DFT results

r2SCAN+rVV10 with HSE06 band edges gives R-3m MoB2(01-12) on P63mc InN(0001)B, fit 3 (remark: this method failed a lab check: a barrier's change between two metals on one substrate) an electron barrier of -0.711 eV and a hole barrier of 1.40 eV.
r2SCAN gives rhombohedral AgBiSe2 (R-3m) an electrons per atom (filled shells, Ag 4d) of 9.9, a band centre from the valence band top (filled shells, Ag 4d) of -3.63 eV, an electrons per atom (filled shells, Bi 6s) of 2.0, a band centre from the valence band top (filled shells, Bi 6s) of -10.70 eV, an electrons per atom (filled shells, Bi 6p) of 2.3 and an electrons per atom (filled shells, Se 4p) of 4.7.
r2SCAN + SOC predicts that GaAl2P3 (Cc) has a undoped conductivity over relaxation time (900 K) of 9.9e-05 ×10¹⁸ per Ω m s.
PET-OMat-S+D3(BJ) (machine-learned potential) predicts that In₃GaAsPSb₂ (Cm) has a longitudinal speed of sound in a polycrystal of 3.917 km/s, a transverse speed of sound in a polycrystal of 2.140 km/s and an elastic Debye temperature of 230.4 K.
r2SCAN+U predicts that the (001) MgCo₂(PO₄)₂ surface (P2₁/c) (outermost layer half a plane of Mg, subsurface O) has a surface energy of 0.8 J/m².
r2SCAN and r2SCAN+rVV10 predicts that Mg₂ZnTe₃ (Cc) (remark: signs depend on the cell's orientation) has a Pockels coefficient (r33) of 2.69 pm/V, a Pockels coefficient (r62) of 1.83 pm/V, a Pockels coefficient (r11) of -1.82 pm/V, a Pockels coefficient (r21) of 1.79 pm/V, a Pockels coefficient (r42) of -1.33 pm/V and a Pockels coefficient (r23) of -1.32 pm/V.
optPBE-vdW gives rock-salt zirconium(III) nitride (+4.5% shear strain between [001] and [110]) a lowest optical phonon at the zone centre (negative if imaginary) of 470.0 cm⁻¹.
r2SCAN predicts that BaHg₂F₆ (P3̄1m) has a nearest neighbours (Hg–F) of 2.31 Å and a nearest neighbours (Ba–F) of 2.61 Å.
RPA@r2SCAN gives B19 WIr (Pmma) an energy of formation of -0.3 eV per atom.
r2SCAN predicts that gallium(III) phosphate (GaPO₄) (P2₁) has a hole mass (along b) of 2.2 m_e.
r2SCAN+rVV10 gives the cubic Ir(100)/cubic NaCl(100) interface (remark: this method failed a lab check: work of separation) a work of separation of 0.702 J/m².
r2SCAN gives the (110) KBi₂CuS₄ surface (Cmc2₁) (outermost layer S, subsurface K, from the bulk band edges) a surface ionization energy of 4.6 eV.
r2SCAN gives YZr2In (Cmcm) an electrons per atom (filled shells, Y 4d) of 1.8, a band centre from the Fermi level (filled shells, Y 4d) of -1.28 eV, an electrons per atom (filled shells, Zr 4d) of 3.0, a band centre from the Fermi level (filled shells, Zr 4d) of -1.20 eV, an electrons per atom (filled shells, In 5s) of 1.2 and a band centre from the Fermi level (filled shells, In 5s) of -5.52 eV.
HSE06 + SOC predicts that electron carriers in Sr₄Zn₃F₁₄ (P6̄2m) has a Seebeck coefficient at 600 K (doping 1e+18 per cm³) of -508 μV/K, a Seebeck coefficient at 600 K (doping 1e+19 per cm³) of -312 μV/K and a Seebeck coefficient at 600 K (doping 1e+20 per cm³) of -135 μV/K.
perturbation theory (r2SCAN) predicts that Ba₂ZnS₃ (Pnma) has an electronic permittivity, as AMSET was given it of 5.0.
HSE06 gives a Be substitutional on Al (Be_Al) in zinc-blende aluminium antimonide a transition level above valence band (0/-1) of 0.06 eV and a transition level below conduction band (0/-1) of 1.71 eV.
r2SCAN gives ZrPd₄Zn₂In (P4/mmm) a colour CIELAB (L*) of 71, a colour CIELAB (a*) of -2, a colour CIELAB (b*) of -7 and a colour CIELAB (C*) of 7.
r2SCAN gives Nb₂Pd₉Zn (P4/mmm) a nearest neighbours (Nb–Pd) of 2.68 Å, a nearest neighbours (Pd–Pd) of 2.75 Å and a nearest neighbours (Pd–Zn) of 2.77 Å.
r2SCAN predicts that Hf3Ni (Cmcm) has a reflectance (450 nm) of 54 %, a reflectance (550 nm) of 52 %, a reflectance (633 nm) of 56 % and a reflectance (650 nm) of 58 %.
Experiment gives KBr (Fm-3m) a band gap of 7.4 eV. vdW-DF-cx gives rock-salt KBr (Fm-3m) a calculated least direct gap of 4.50 eV.
r2SCAN gives Sc₄PtGa₃ (P4/mmm) a unscreened plasma energy of free electrons of 3.46 eV, a least unscreened plasma energy over polarisations of 2.48 eV, a lowest plasmon of 13.89 eV, a plasmonic quality −ε1/ε2 at 633 nm of 0.12, a sunlight absorbed by an opaque piece of 41 % and a daylight through a 10 nm film of 22 %.
r2SCAN gives K₃V₅S₁₀ (P1) a net moment of 0.4 μB per atom.
r2SCAN predicts that NiAs-type niobium(II) sulfide (P6₃/mmc) (+3% biaxial strain in the (10-10) plane, other dimensions held) has a lowest optical phonon at the zone centre (negative if imaginary) of 116.3 cm⁻¹.
r2SCAN+U+rVV10 predicts that RbAg₂MnBr₈ (P1̄) has an energy above hull of 44 meV/atom and a density of 4.67 g/cm³.